{"compound": "Ca₂SnO₄ (calcium orthostannate)", "space_group": "Pbam, #55", "method": "r2SCAN+D3(BJ)-ATM", "cell volume per atom [A^3/atom]": 12.9, "expt.": "volume 13.02 Å³/atom (diffraction)"}
{"compound": "SrZrSb₂ (strontium zirconium antimonide)", "space_group": "R-3m, #166", "method": "r2SCAN+rVV10", "cell volume per atom [A^3/atom]": 30.0}
{"compound": "LiBa3Zr5Ta3O21", "space_group": "Cmc21", "method": "DFT-r2SCAN", "cell volume per atom [A^3/atom]": 14.1}
{"compound": "SmMgIn intermetallic", "space_group": "P-62m, #189", "method": "DFT-r2SCAN", "cell volume per atom [A^3/atom]": 26.4, "expt.": "volume 26.23 Å³/atom (diffraction)"}
{"compound": "LaTiSn₃ intermetallic", "space_group": "P6₃/mmc, #194", "method": "DFT-r2SCAN", "cell volume per atom [A^3/atom]": 25.6}
{"compound": "LaO₅S₂Ti₂Y", "space_group": "P4/nmm, #129", "method": "DFT-r2SCAN", "cell volume per atom [A^3/atom]": 15.5}
{"compound": "TiCoPtAl intermetallic", "space_group": "P4₂22, #93", "method": "DFT-PBEsol", "cell volume per atom [A^3/atom]": 13.5}
{"compound": "Th₃AuC (thorium gold carbide)", "space_group": "Cmcm, #63", "method": "DFT-r2SCAN", "cell volume per atom [A^3/atom]": 24.7}
{"compound": "SbN (antimony nitride)", "space_group": "P6₃mc, #186", "method": "DFT-r2SCAN", "cell volume per atom [A^3/atom]": 21.8}
{"compound": "Au4O5Te", "space_group": "I-4m2", "method": "DFT-r2SCAN", "cell volume per atom [A^3/atom]": 15.8}
{"compound": "Zr₃RhNi₂ intermetallic", "space_group": "P4/mmm, #123", "method": "SevenNet-l3i5 (machine-learned potential)", "cell volume per atom [A^3/atom]": 17.2}
{"compound": "ScAu2Al4", "space_group": "Pnma", "method": "DFT-r2SCAN", "cell volume per atom [A^3/atom]": 17.5}